{"formula": "NaSnTe", "sg": "#164", "xc": "HSE06", "theoretical energy band gap [eV]": 0.00}
{"formula": "CdGeN2", "sg": "#33", "xc": "HSE06", "theoretical energy band gap [eV]": 2.27}
{"formula": "AgInGa4S4Se4", "sg": "#111", "case": "+1.5% shear strain between [110] and [001]", "xc": "SCAN0", "theoretical energy band gap [eV]": 2.15}
{"formula": "NaSnSbBr6", "sg": "P42nm", "xc": "r2SCAN+rVV10", "theoretical energy band gap [eV]": 2.08}
{"formula": "CmSF", "sg": "#129", "xc": "HSE06", "theoretical energy band gap [eV]": 2.30}
{"formula": "Cd2Al3GaS8", "sg": "#5", "xc": "HSE06", "theoretical energy band gap [eV]": 3.84}
{"formula": "Sr2InNbO6", "sg": "Fm-3m", "xc": "HSE06", "theoretical energy band gap [eV]": 5.25}
{"formula": "BiSb3SiTe3", "sg": "C2/m", "xc": "HSE06", "remark": "without spin-orbit coupling", "theoretical energy band gap [eV]": 0.00}
{"formula": "WMo4Si3 (101)", "sg": "#140", "case": "8.7 Å film", "xc": "r²SCAN", "theoretical energy band gap [eV]": 0.00}
{"formula": "BiNbO4", "sg": "P213", "xc": "DD-r2SCANH with spin-orbit coupling", "theoretical energy band gap [eV]": 5.74, "lab value": "BiNbO4 (phase not stated): band gap 2.6 eV"}
{"formula": "YWN3", "sg": "#161", "xc": "HSE06", "theoretical energy band gap [eV]": 2.54}
{"formula": "spinel Ag2WO4", "case": "on the r2SCAN structure", "xc": "DD-r2SCANH with spin-orbit coupling", "theoretical energy band gap [eV]": 4.10, "lab value": "band gap 3.21 eV (powder, diffuse reflectance)"}